We ran r²SCAN+rVV10 on the ZrSiS–single-layer WSi2N4 interface and found that its unrelaxed work of separation W_sep is 0.313 J m-2, its monolayer–substrate separation is 3.27 angstrom, its contact work function is 4.84 eV and its vacuum level with the sheet relative to that without it is -0.0860 eV.
We ran r²SCAN+rVV10 on monolayer SnSe on 1T-TaS2 and found that its unrelaxed work of separation W_sep is 0.354 J m-2, its monolayer–substrate separation is 3.16 angstrom and its contact work function is 5.19 eV.
When RuIr2Si2 in P-3m1 is calculated with WC, the computed band gap is 0.00 eV.
When Mg 2p3/2 in melilite-type Sr2MgGe2O7 is calculated with HSE06, the binding energy relative to the valence band maximum is 46.13 eV.
We ran r²SCAN with HSE06 band edges on a chromium atom occupying a zinc lattice site in LiNbO3-type ZnGeO3 in R3c (remark: further charges may be stable) and found that its free-to-bound emission linewidth at 300 K (electron capture in charge state +2) is 0.66 eV.
We ran r²SCAN+rVV10 on Ga2Se5 in I4/m (at 300 K) and found that its third-order anharmonic force in classically sampled thermal configurations as a percent of the harmonic force is 16, its percentage share of four-phonon interactions in the scattering of heat-conducting phonons is 9 and its coherence contribution to lattice thermal conductivity in percent is 3.
When AgCdAlTe3 in Cm is calculated with r²SCAN+rVV10, the elastic stiffness C44 is 17.8 GPa, the elastic stiffness C55 is 16.7 GPa, the elastic stiffness C66 is 10.6 GPa, the elastic stiffness C15 is -2.1 GPa, the elastic stiffness C25 is -4.9 GPa and the elastic stiffness C35 is 6.3 GPa.
Experimentally, TaSn2 (Fddd) has a volume of 22.04 Å³/atom (diffraction). We ran LDA on TaSn2 in P6_422 and found that its volume per atom is 19.9 Å³/atom.
When BaSrZnWO6 in F-43m is calculated with r2SCAN, the ∂Eg/∂p is -14.7 meV/GPa, the computed ∂Eg/∂(ln V) is 2.17 eV, the computed aV (lowest direct gap) is -2.07 eV and the modulus of hydrostatic compression is 148 GPa.
We ran r²SCAN+rVV10 on Li3LaGa2 in C2/m and found that its formation energy per atom is -0.37 eV atom⁻¹.
We ran r2SCAN on CaTh2Sc in P21/m and found that its formation energy per atom is 0.07 eV atom⁻¹.
When the (010) surface of LaMg2Ni in Cmcm (no spin) is calculated with r2SCAN, the surface energy per unit area is 0.92 J m-2.
We ran r²SCAN+U on SrCaMnGaO5 in C2 (600 K) and found that its κL is 2.2 W m-1 K-1, its isotope-pure lattice thermal conductivity (LTC) is 2.2 W m-1 K-1, its lattice thermal conductivity of a polycrystal with 100 nm grains is 1.9 W m-1 K-1, its lattice thermal diffusivity is 0.72 mm²/s, its isochoric heat capacity per unit volume is 3.04 MJ/(m³ K) and its anharmonic phonon line width in % of frequency (heat-capacity-weighted average) is 5.8.
We ran r²SCAN+SOC on mobile holes (h⁺) in Sr2SnO4 in Cmce (remark: The holes are so heavy that they may hop rather than move in bands, which the calculation assumes) and found that its thermopower S with 1e+18 carriers/cm³ at 900 K is 897 μV/K, its thermopower S with 1e+19 carriers/cm³ at 900 K is 698 μV/K, its thermopower S with 1e+20 carriers/cm³ at 900 K is 500 μV/K and its thermopower S with 1e+21 carriers/cm³ at 900 K is 303 μV/K.
When an AlSnS2(100) slab in I4/mcm (11.7-Å-thick slab) is calculated with HSE06 (remark: doubtful), the work function φ is 4.33 eV.
When Nb3Si2(100) [P4/mbm] on top of ZnAl2Se4(001) [I-4] is calculated with r²SCAN+rVV10, the shortest interfacial contact distance is 2.49 angstrom and the interface dipole Δ is -1.43 eV.
We ran r2SCAN on PbCdSn2Sb4 in I-4 and found that its lowest Γ-point phonon frequency excluding acoustic modes (imaginary reported as negative) is 21.69 1/cm.
When Ac2SnAt2 in R-3m is calculated with r²SCAN+SOC, the valence-band spin-splitting energy is 0.00 meV, the valence-band spin-splitting strength αv is 0.00 eV Å, the spin-splitting energy ΔE (CB) is 0.00 meV and the linear spin-splitting coefficient of the conduction band is 0.00 eV Å.
When TlGdSe4 in P4/nbm is calculated with r²SCAN+rVV10, the Gd-projected spin moment magnitude from a calculation with spin-orbit coupling is 7.00 μ_B.
When Cs2CdP2O7 in Pnma is calculated with r2SCAN, the optical dielectric constant is 2.48, the ionic contribution to the dielectric constant is 4.00, the refractive index is 1.57, the refractive index anisotropy (Δn) is 0.024, the R (below Eg) is 0.050 and the high-frequency polarizability α∞ is 17.9 Å³ per formula unit.
When a lanthanum vacancy in La3CoWO6S3 in P6_3/m (under the most favorable growth conditions for the defect) is calculated with r²SCAN with HSE06 band edges (remark: further charges may be stable), the defect formation energy at mid-gap is 2.56 eV.
Measurements on SmN (Fm-3m) find an optical gap of 1.3 eV (give or take 0.1, at an unstated temperature, by optical reflection and transmission, on a polycrystalline film). We ran HISS on SmN in Fm-3m (remark: doubtful: the run may have ended in a false, metastable or unconverged electronic or spin state) and found that its computed band gap is 0.00 eV.
When Se vacancy in CaMgSe2 in R-3m is calculated with HSE06 (remark: further charges may be stable), the (2+/+) level relative to the valence band maximum is 1.73 eV, the (2+/+) level's depth below the conduction band minimum is 1.64 eV, the (+/0) level relative to the valence band maximum is 2.34 eV and the (+/0) level's depth below the conduction band minimum is 1.03 eV.
When La2NiCu3Ga4 in P-4m2 is calculated with r2SCAN, the width of the photon-energy range with hyperbolic dispersion is 0.00 eV and the mean imaginary dielectric constant ε₂ due to interband transitions at wavelengths of 800 to 2500 nm is 36.
We ran r2SCAN on Ca7Ge6 in Pnma and found that its Ca 3d contribution to N(EF) in states per eV per Ca atom is 0.29, its Ge 4s contribution to N(EF) in states per eV per Ge atom is 0.007 and its Ge 4p contribution to N(EF) in states per eV per Ge atom is 0.52.
We ran r2SCAN on CaHf(PO4)2 in P-3m1 and found that its computed band gap is 4.62 eV.
When ordered Cs0.25Rb0.25K0.5I in P2/m is calculated with r²SCAN+rVV10, the absolute value of eQV_zz/h at the rubidium nucleus is 3.52 MHz and the highest NQR transition frequency for Rb is 1.81 MHz.
In the lab, CdTe0.2Se0.8 (alloy, P63mc) shows a band gap of 1.56 eV (film, optical absorption). We ran r²SCAN+rVV10 on ordered CdTe0.2Se0.8 in P3m1 and found that its computed band gap is 0.43 eV.
We ran HISS on ordered IrPTe0.75S0.25 in R3 (+3% biaxial strain in (0001), no Poisson relaxation) and found that its computed direct band gap is 2.610 eV, its strain energy is 38.19 meV/atom and its mean biaxial stress (tension positive) is 10.85 GPa.
We ran r2SCAN on a-(SiO2)0.795(Ta2O5)0.205 (remark: a learned potential made the glass) and found that its formation energy E_f is -2.917 eV atom⁻¹.
We ran r2SCAN on SrCaPtZn in Amm2 (remark: metallic, and in good metals electrons carry most of the heat) and found that its B/G is 2.16, its longitudinal wave velocity is 3.38 km s⁻¹, its vt is 1.81 km s⁻¹, its average elastic wave velocity vm is 2.02 km s⁻¹, its Debye temperature is 201 K and its glass limit of κ_lat is 0.44 W m-1 K-1.
When pyrite-type MnTe2 is calculated with LDA (VWN) (remark: doubtful: it includes the strain energy of another functional's geometry), the structural energy difference relative to the R-3m form is 244.8 meV/atom.